Calculated properties

Compound  Space group  System  measured  Functional  Result
TaZrVN3  P3, #143  on the lattice of TaNbVN3  -  PBEsol+DMFT  coefficient of the T-linear term in the electronic heat capacity 4.608 mJ/(mol K²)
Ag5Au4Ge  P4/mmm, #123  -  -  r²SCAN  distance to the convex hull 64 meV per atom; cohesive energy 3.19 eV per atom; DOS at EF 0.26 per eV per atom; bare electronic specific heat coefficient γ 6.2 mJ/(mol K²); density ρ 13.31 g/cc; formation energy per atom including spin-orbit coupling -0.001 eV per atom
AuNi7  Fm-3m, #225  -  -  PBEsol+DMFT  coefficient of the T-linear term in the electronic heat capacity 183.68 mJ/(mol K²)
LaEu2Pt3Pb3  Amm2, #38  -  -  r²SCAN  distance to the convex hull 0.0 meV per atom; cohesive energy 4.65 eV per atom; DOS at EF 0.93 per eV per atom; bare electronic specific heat coefficient γ 19.80 mJ/(mol K²); density ρ 12.4 g/cc; formation energy per atom including spin-orbit coupling -0.881 eV per atom
ordered Mg0.5Zn0.5O  I-42d, #122  -  -  r²SCAN  heat capacity at constant volume (50 K) 5.0 J/(mol K); heat capacity at constant volume (100 K) 14.0 J/(mol K); heat capacity at constant volume (200 K) 29.2 J/(mol K); heat capacity at constant volume (298 K) 37.8 J/(mol K); heat capacity at constant volume (600 K) 46.2 J/(mol K); heat capacity at constant volume (1000 K) 48.6 J/(mol K)
pyrite-type magnesium ditelluride (MgTe2)  -  element: Te  -  r²SCAN+rVV10, harmonic  ratio of upper to lower edge energy of the lowest-energy phonon gap with the r2SCAN meta-GGA (taken as 1 if gapless) 1.7; zero-point vibrational energy (ZPVE) from the r2SCAN meta-GGA 25.0 meV per atom; r²SCAN-calculated S_vib at 298 K 119.4 J/(mol K); average vibrational frequency of Te (r2SCAN) 102 1/cm; average force constant of the Te atoms from the r2SCAN meta-GGA 96 N/m; one-dimensional root-mean-square displacement of tellurium at 0 K from r2SCAN 0.0401 Å
CaF2 (calcium fluoride)  Fm-3m, #225  -  linear thermal expansion coefficient 19 10⁻⁶/K (fluorite, 273 to 373 K), Grüneisen parameter 1.83 (298 K), heat capacity 69.3 J/(mol K) (313 K), standard entropy 68.87 J/(mol K)  r²SCAN  average linear CTE at 300 K 16.15 10⁻⁶/K; average Grüneisen parameter at 300 K 1.653; isobaric heat capacity at 300 K 66.54 J/(mol K); third-law entropy at 298.15 K 66.09 J/(mol K)
AcHg2F8  I422  -  -  r²SCAN  distance to the convex hull 112 meV per atom; cohesive energy 3.50 eV per atom; DOS at EF 0.83 per eV per atom; bare electronic specific heat coefficient γ 21.4 mJ/(mol K²); density ρ 6.76 g/cc; formation energy per atom including spin-orbit coupling -2.455 eV per atom
Ti4NiGaN2  P-6m2, #187  -0.5% uniaxial strain along [1-100]  -  PBEsol+DMFT  coefficient of the T-linear term in the electronic heat capacity 16.360 mJ/(mol K²)
Co4Pd3Ir  Immm, #71  -  -  PBEsol+DMFT  coefficient of the T-linear term in the electronic heat capacity 164.72 mJ/(mol K²)
AuIrTe4  P2/m, #10  -  -  r²SCAN+rVV10  distance to the convex hull 0.0 meV per atom; cohesive energy 3.81 eV per atom; DOS at EF 0.14 per eV per atom; bare electronic specific heat coefficient γ 2.04 mJ/(mol K²); density ρ 9.38 g/cc; formation energy per atom including spin-orbit coupling -0.231 eV per atom
WMnIr2  I4/mmm, #139  -  -  r²SCAN  distance to the convex hull 56 meV per atom; cohesive energy 6.69 eV per atom; DOS at EF 0.64 per eV per atom; bare electronic specific heat coefficient γ 6.04 mJ/(mol K²); density ρ 18.12 g/cc; formation energy per atom including spin-orbit coupling -0.328 eV per atom
Ho3Co2Zn4  C2/m, #12  -  -  r²SCAN  distance to the convex hull 104 meV per atom; DOS at EF 0.52 per eV per atom; bare electronic specific heat coefficient γ 11.07 mJ/(mol K²); density ρ 8.66 g/cc; net moment of the non-4f electrons 0.00 μB per formula unit
BaCu2BS4  I-42m, #121  -  -  r²SCAN  distance to the convex hull 85 meV per atom; cohesive energy 4.35 eV per atom; DOS at EF 0.44 per eV per atom; bare electronic specific heat coefficient γ 8.32 mJ/(mol K²); density ρ 4.47 g/cc
NbCr  Pm-3m  -  -  r²SCAN  distance to the convex hull 169 meV per atom; cohesive energy 4.79 eV per atom; DOS at EF 0.97 per eV per atom; bare electronic specific heat coefficient γ 4.56 mJ/(mol K²); density ρ 8.03 g/cc
CaYCuAu  Amm2, #38  -  -  r²SCAN  distance to the convex hull 58 meV per atom; cohesive energy 3.90 eV per atom; DOS at EF 0.62 per eV per atom; bare electronic specific heat coefficient γ 5.84 mJ/(mol K²); density ρ 6.92 g/cc; formation energy per atom including spin-orbit coupling -0.531 eV per atom